Calculated properties

When MgSO4 (Cmcm) is measured, the bulk modulus is 64.11 GPa (neutron powder diffraction to 6.4 GPa at room temperature). At the r2SCAN meta-GGA level, α-anhydrous magnesium sulfate shows a pressure derivative of the band gap of 72.1 meV/GPa, a computed derivative of the band gap with respect to ln V of -5.13 eV, a computed direct-gap volume deformation potential aV of -6.55 eV and an inverse volume compressibility of 71.2 GPa.

According to r2SCAN meta-GGA, Sr6(BP4O16)(PO4) (I-4c2) has a pressure derivative of the band gap of 59.8 meV/GPa, a computed derivative of the band gap with respect to ln V of -4.43 eV, a computed direct-gap volume deformation potential aV of -4.00 eV and an inverse volume compressibility of 74.1 GPa.

According to r2SCAN+U, MgTiV(PO4)3 (Cc) has a pressure derivative of the band gap of -8.2 meV/GPa, a computed derivative of the band gap with respect to ln V of 1.12 eV, a computed direct-gap volume deformation potential aV of 1.16 eV, a normalized volume derivative of the magnetic moment, (V/M)(dM/dV) of 0.07 and an inverse volume compressibility of 137 GPa.

At the r2SCAN meta-GGA level, Cu2OF2 (Fddd) shows a pressure derivative of the band gap of -20.1 meV/GPa, a computed derivative of the band gap with respect to ln V of 0.45 eV, a computed direct-gap volume deformation potential aV of 0.32 eV, a normalized volume derivative of the magnetic moment, (V/M)(dM/dV) of 0.14 and an inverse volume compressibility of 22.1 GPa.

According to r2SCAN+rVV10, C8H9Cl2NO4 (P-1) has a pressure derivative of the band gap of -24.7 meV/GPa, a computed derivative of the band gap with respect to ln V of 0.31 eV, a computed direct-gap volume deformation potential aV of 0.28 eV and an inverse volume compressibility of 12.6 GPa.

According to r2SCAN meta-GGA, LiMgVO4 (Cmcm) has a pressure derivative of the band gap of -13.8 meV/GPa, a computed derivative of the band gap with respect to ln V of 1.44 eV, a computed direct-gap volume deformation potential aV of 0.76 eV and an inverse volume compressibility of 104 GPa.

At the r2SCAN+rVV10 level, Pd2CrO6 (P-1) shows a pressure derivative of the band gap of -10.2 meV/GPa, a computed derivative of the band gap with respect to ln V of 0.52 eV, a computed direct-gap volume deformation potential aV of 0.36 eV, a normalized volume derivative of the magnetic moment, (V/M)(dM/dV) of 0.06 and an inverse volume compressibility of 50.8 GPa.

At the r2SCAN meta-GGA level, Tutton salt Cs2Mg(SO4)2·6H2O shows a pressure derivative of the band gap of 182 meV/GPa, a computed derivative of the band gap with respect to ln V of -4.74 eV, a computed direct-gap volume deformation potential aV of -4.71 eV and an inverse volume compressibility of 26.1 GPa.